Task: estimate the r2SCAN result for the (001) surface of cobaltite (CoAsS) (outermost layer As, subsurface Co, from the bulk band edges).
Answer: surface ionisation energy 5.7 eV

Q: What does HSE06 give for a Ta atom occupying an Al site in a-Al0.5N0.5 (mean over sites) (remark: this method missed its lab check in oxides; a learned potential made the glass)?
A: The vertical transition level (0 → +1) relative to the valence band maximum is 1.40 eV and the vertical transition level (0 → +1), depth below the conduction band minimum is 2.16 eV.

Q: What does r2SCAN with spin–orbit coupling give for Rb2Hg2PdCl8 in C2/m (remark: The holes are so heavy that they may hop rather than move in bands, which the calculation assumes)?
A: The Seebeck coefficient α (undoped, direction of maximum σ, T = 900 K) is -1089 μV/K.

Task: estimate the r2SCAN+rVV10 result for RbPbInBr6 in P-31c, no. 163.
Answer: ⟨q_Bader⟩(Rb) 0.86 e, ⟨q_Bader⟩(Pb) 1.21 e, ⟨q_Bader⟩(In) 1.55 e and ⟨q_Bader⟩(Br) -0.60 e

Q: What does r2SCAN+rVV10 give for K3InSb2 in Ibam, no. 72?
A: The occupied Sb 5s band centre relative to the VBM is -8.01 eV, the per-atom electron population of the occupied Sb(5p) states is 4.2 and the occupied Sb 5p band centre relative to the VBM is -0.96 eV.

Q: What does r2SCAN give for Mn3Co4Ge in I4/mmm?
A: The worst-axis resistivity scaling figure of merit ρ0 × λ is 17.4 ×10⁻¹⁶ Ω m² and the spin polarization of the current is 98 %.

Task: estimate the r2SCAN result for the (010) surface of ZnB3O4(OH)3 in P2_1/c, no. 14 (outermost layer B, subsurface OH).
Answer: surface energy γ 0.4 J/m^2

Task: estimate the PBEsol result for Nb3MoAl2C2 in P3m1.
Answer: density of states within about 0.2 eV of the Fermi energy 0.383 states/eV per atom, G_Hill 122.6 GPa, Hill Young's modulus EH 301.9 GPa, elastic stiffness coefficient c11 332.9 GPa, elastic stiffness coefficient c12 88.32 GPa and elastic stiffness coefficient c13 134.6 GPa

Task: estimate the r2SCAN result for Ag2ZnSiSe2Te2 in C2, no. 5.
Answer: V/N 27 Å^3/atom

Q: What does Boltzmann equation in r2SCAN, with Ba's mass set to 39 give for KBa2GaO4 in Pnma, no. 62 (temperature: 300, mass of: Ba, mass: 39.0)?
A: The four-phonon contribution to the total scattering rate of heat-carrying phonons at 300 K with one element's mass modified (BTE, r2SCAN) is 16.6 %, the phonon mean free path at 50% cumulative lattice thermal conductivity at 300 K (BTE, r2SCAN, one element's mass changed) is 12.2 nm, the BTE-calculated LTC along the a axis at 300 K using r2SCAN with one element assigned a different mass is 1.63 W/mK, the κl,b (300 K, BTE, r2SCAN, mass substitution on one element) is 1.81 W/mK and the c-axis lattice thermal conductivity at 300 K from the Boltzmann transport equation in r2SCAN with the atomic mass of one element altered is 1.62 W/mK.

Task: estimate the r2SCAN with spin–orbit coupling result for conduction-band electrons in Ir3Ge7 in Im-3m, no. 229 (remark: The undoped crystal's own electrons and holes change the coefficient by 10 μV/K or more up to 10²⁰ per cm³ at 300 K, up to 10²¹ at 600 K and up to 10²¹ at 900 K, and the second set's often at heavier doping and lower temperature too. Those values, of which some even have their sign reversed, hang on the overlap, and on giving electrons and holes the same relaxation time. HSE06 gives these bands no gap).
Answer: Seebeck coefficient α for a doping density of 1e+18/cm³ at 900 K 33 μV/K, Seebeck coefficient α for a doping density of 1e+19/cm³ at 900 K 32 μV/K, Seebeck coefficient α for a doping density of 1e+20/cm³ at 900 K 28 μV/K and Seebeck coefficient α for a doping density of 1e+21/cm³ at 900 K -25 μV/K

Q: What does r2SCAN give for Sc2Ni6C in P4/mmm, no. 123?
A: The V/N is 12 Å^3/atom.

Q: What does HSE06 give for Si on La's site in hexagonal La2O3 in P-3m1?
A: The charge-state transition level (1+/1−) referenced to the VBM is 4.65 eV and the charge-state transition level (1+/1−) under the CBM is 0.65 eV.

Q: What does PET-OMat-S (machine-learned potential) give for YAuSi in P-62m, no. 189?
A: The V/N is 20 Å^3/atom.
Measurements on YAuSi (P63mc) find a volume of 20.03 Å³/atom (diffraction).

Q: What does r2SCAN give for an excess electron self-trapped as a small polaron in coesite (SiO2)?
A: The polaron self-trapping energy is 0.13 eV, the energy level below the conduction band minimum is 3.56 eV and the lattice deformation energy is 3.43 eV.

Task: estimate the HSE06 with spin–orbit coupling result for holes in the valence band of HfSiTe in P4/nmm, no. 129.
Answer: Seebeck coefficient α for a doping density of 1e+20/cm³ at 300 K -2 μV/K and Seebeck coefficient α for a doping density of 1e+21/cm³ at 300 K -7 μV/K

Task: estimate the r2SCAN+U result for perovskite YCrO3.
Answer: G-modulus 106 GPa, E-modulus 272 GPa, Poisson ratio (ν) 0.28, calculated density 5.73 g/cm³, incompressibility K 206 GPa and universal elastic anisotropy index 0.13
In experiments on it, the density is 5780 kg/m³ and the bulk modulus is 208.4 GPa.

Task: estimate the HSE06 result for Ba2FeAs2O6 in C2/m.
Answer: computed bandgap 3.0 eV

Q: What does r2SCAN give for Sc3ZnGa2 in P4/mmm, no. 123?
A: The ΔHf is -0.6 eV/atom.

Task: estimate the PBEsol result for orthorhombic CsPbBr3 in Pnma.
Answer: strong-absorption onset (α = 10 μm⁻¹) 3.658 eV, reflectance R at λ = 589 nm 15.66 %, refractive index at 589 nm 2.310, extinction coefficient κ (λ = 589 nm) 0.000, refractive index at 193 nm 1.150 and extinction coefficient κ (λ = 193 nm) 0.760

Q: What does r2SCAN give for a N interstitial defect neighboring a Ta atom occupying a Hf lattice site in baddeleyite-type HfO2 (remark: Ta_Hf–N_i can rearrange into a lower defect; N_i can rearrange into a lower defect)?
A: The complex binding energy for (Ta_Hf–N_i)^{4+} formed from Ta_Hf^{1+} + N_i^{3+} (positive = bound) is -0.41 eV, the complex binding energy for (Ta_Hf–N_i)^{3+} formed from Ta_Hf^{1+} + N_i^{2+} (positive = bound) is -0.37 eV, the complex binding energy for (Ta_Hf–N_i)^{2+} formed from Ta_Hf^{1+} + N_i^{1+} (positive = bound) is -0.18 eV and the complex binding energy for (Ta_Hf–N_i)^{0} formed from Ta_Hf^{1+} + N_i^{1-} (positive = bound) is 0.49 eV.

Q: What does r2SCAN+rVV10 give for Tl3U3VS8 in R-3m, no. 166?
A: The net magnetization is 0.7 μ_B/atom.

Q: What does BLYP give for C15 CePt2?
A: The unit-cell parameter a is 7.948 angstrom.
Experiment gives it a = 7.71 Å (Cu2Mg type (C15)).

Q: What does r2SCAN give for YNi2B in P6222?
A: The real part of the dielectric constant at a wavelength of 633 nm is 0.68 and the optical dielectric constant (imaginary part, 633 nm) is 22.